DFT results

ScPd5Ge in P4/mmm, #123 was studied in r2SCAN meta-GGA, where its imaginary part of the interband dielectric function at 3 eV equals 14 and its imaginary part of the interband dielectric function at 5 eV equals 9.0. Within r²SCAN+U, rock-salt manganese(II) oxide in Fm-3m, #225 is found to have a 3d orbital population per Mn atom (occupied states) of 5.2, a mean energy of the filled manganese 3d states measured from the valence band edge of -2.55 eV, a 2p orbital population per O atom (occupied states) of 5.3 and a mean energy of the filled oxygen 2p states measured from the valence band edge of -3.73 eV. Within r2SCAN meta-GGA, Mg2Rh4SnGe in P4/mmm is found to have a maximum ρλ over the transport axes of 17.8 ×10⁻¹⁶ Ω m². Within r²SCAN+rVV10 with HSE06 band edges, a Ba-on-K substitution (BaK) in KNaTe in Pnma, #62 (in the growth regime where the defect forms most readily) (remark: further charges may be stable) is found to have a defect formation energy E^f for a mid-gap Fermi level of -0.47 eV. MgNi3Si2 in P6/mmm, #191 was studied in r2SCAN meta-GGA, where its absorption cross section per unit volume of a small sphere in water from 400 to 700 nm equals 19 μm²/μm³ and its absorption cross section per unit volume of a small sphere in water from 700 to 1350 nm equals 5.0 μm²/μm³. Within optB88-vdW, TaPt2Se3Te3 in Cm (at 8 GPa) is found to have a calculated band gap E_g of 0.0 eV. Within r²SCAN+rVV10, LiMn3Se2S4 in P-3m1, #164 is found to have a net magnetic moment μ of 1.0 Bohr magnetons per atom. Ca2LaMoO6 in P21/c, #14 was studied in HSE06 hybrid DFT, where its magnitude of the largest Mo magnetic moment within atomic spheres equals 0.52 Bohr magnetons. Within HSE06 hybrid DFT, PbCdUO6 in Cmmm, #65 is found to have a calculated lowest direct bandgap of 1.55 eV. Electrons in Sr3In2P4 in Pnnm was studied in r²SCAN+SOC (remark: The undoped crystal's own electrons and holes change the coefficient by 10 μV/K or more up to 10¹⁸ per cm³ at 900 K, and the second set's often at heavier doping and lower temperature too. Those values hang on the gap, and on giving electrons and holes the same relaxation time. r2SCAN usually makes a gap too narrow. HSE06 gives these bands a gap of 1.33 eV), where its thermoelectric power (TEP) at 600 K with doping of 1e+18 per cubic centimetre equals -488 uV/K, its thermoelectric power (TEP) at 600 K with doping of 1e+19 per cubic centimetre equals -306 uV/K, its thermoelectric power (TEP) at 600 K with doping of 1e+20 per cubic centimetre equals -169 uV/K and its thermoelectric power (TEP) at 600 K with doping of 1e+21 per cubic centimetre equals -30 uV/K. Ba2LaRuO6 in Fm-3m, #225 was studied in DFT (PBEsol) (remark: not the ground state), where its largest on-site spin moment equals 1.647 Bohr magnetons. Measurements on Ba2LaRuO6 (P-1) find an ordered moment of 1.96 μB (powder, for Ru, neutron diffraction). NaNiPaSe3 in Cmcm was studied in r2SCAN meta-GGA, where its magnitude of C_Q(Ni) equals 8.91 MHz and its frequency of the uppermost Ni NQR line equals 4.59 MHz. Within r2SCAN meta-GGA, YSnF7 (100) in P21/c, #14 (top layer F, then F, from the bulk band edges) is found to have a conduction band minimum below the vacuum level of 4.8 eV. Electrons in ZnAuF5 in P-1 was studied in r²SCAN+SOC, where its peak relaxation-time-normalized power factor at room temperature equals 13 ×10¹⁰ W/(m K² s), its peak relaxation-time-normalized power factor at 600 K equals 22 ×10¹⁰ W/(m K² s) and its peak relaxation-time-normalized power factor at 900 K equals 23 ×10¹⁰ W/(m K² s). Ca3In11 in Immm, #71 was studied in r2SCAN meta-GGA, where its Ca 3d projected DOS at the Fermi level (states/eV per Ca atom) equals 0.29, its In 5s projected DOS at the Fermi level (states/eV per In atom) equals 0.096 and its In 5p projected DOS at the Fermi level (states/eV per In atom) equals 0.25. Within r²SCAN+rVV10, C4H9NO3 in P212121, #19 is found to have an average volume per atom of 8 Å³ per atom. Measurements on it find a volume of 8.38 Å³/atom (100 K, diffraction). Within HSE06 hybrid DFT, monoclinic double perovskite La2MgHfO6 is found to have a calculated band gap E_g of 6.2 eV. heazlewoodite (nickel subsulfide) was studied in r2SCAN meta-GGA, where its λ at the reflectance dip equals 420 nm and its R_min at the reflectivity dip equals 46 %. Within r2SCAN meta-GGA, AgInF4 in P21/c, #14 is found to have an elastic stiffness C46 of -8.3 GPa. Ga4AlN2Sb3 in R3m, #160 was studied in r²SCAN+SOC, where its electronic density of states near the Fermi level (within about 0.2 eV) equals 0.196 states/eV per atom. Within r²SCAN+rVV10, Ba5PdSe4 in I4/mmm is found to have a formation enthalpy of -2.0 eV/atom. RbTlNpF6 in P-31c, #163 was studied in r²SCAN+U, where its Np–F nearest-neighbor distance equals 2.17 angstrom, its Tl–F nearest-neighbor distance equals 2.79 angstrom and its Rb–F nearest-neighbor distance equals 2.86 angstrom. Within HSE06 hybrid DFT, NiBr3 in R-3, #148 is found to have a calculated bandgap E_g for a single spin orientation of 3.20 eV. MgNiFe4O8 in C2/m, #12 was studied in r²SCAN+U, where its √⟨u²⟩ per Cartesian component for Mg at 0 K equals 0.048 angstrom, its √⟨u²⟩ per Cartesian component for Ni at 0 K equals 0.038 angstrom, its √⟨u²⟩ per Cartesian component for Fe at 0 K equals 0.038 angstrom and its √⟨u²⟩ per Cartesian component for O at 0 K equals 0.052 angstrom. Within r²SCAN with HSE06 band edges, a Mg-on-Ga substitution (MgGa) in CdGa4As4S in R3m, #160 (3a site at x = 0, y = 0, z = 0.6, growth conditions giving the lowest defect formation energy) is found to have a defect formation energy at the valence band maximum (q = 0) of 1.29 eV and a defect formation energy at the valence band maximum (q = -1) of 1.33 eV. Within r2SCAN meta-GGA, Sc2HfGaC in P4/mmm, #123 is found to have a perceptual lightness L* of 76, a CIELAB a* (+ red, − green) of 1, a b* value of -4 and a chroma (C*_ab) of 4. Within r2SCAN meta-GGA, Y12Pd6In in Im-3 is found to have a plasma frequency ω_p of 1.32 eV, an rms electron group velocity at E_F of 1.46 ×10⁵ m/s and an interconnect figure of merit ρλ of 43.1 ×10⁻¹⁶ Ω m². antifluorite potassium sulfide was studied in r²SCAN+rVV10, where its crystal density equals 1.84 g/cm3, its E_hull (compound itself excluded from the hull) equals -173 meV/atom and its cohesion energy equals 2.91 eV/atom. In experiments on K2S (Fm-3m), the density is 1.805 g/cm³ (C1 (antifluorite)) and the cohesive energy is 2.89 eV per atom (heats of formation). Within HSE06 hybrid DFT, Zr2B3 in Cmcm, #63 is found to have a calculated band gap E_g of 0.0 eV. Within r²SCAN+U, iron aluminate (FeAl2O4) in Imma, #74 is found to have a m_e* (DOS) of 0.40 m_0, a N_C (300 K) of 6.3e+18 cm^-3, an energy of the next same-spin conduction band above the lowest conduction band of 0.64 eV, an effective mass of a hole (m*_h) of 16 m_0, a valence-band density-of-states effective mass of 15 m_0 and an effective density of states in the valence band at room temperature of 1.5e+21 cm^-3. Within r²SCAN+rVV10, NaPb2GaI6 in R3, #146 is found to have a magnitude of C_Q(Ga) of 0.243 MHz and a frequency of the uppermost Ga NQR line of 0.122 MHz. Within r2SCAN meta-GGA, LaPd2Cu in R-3m, #166 is found to have an average volume per atom of 20 Å³ per atom.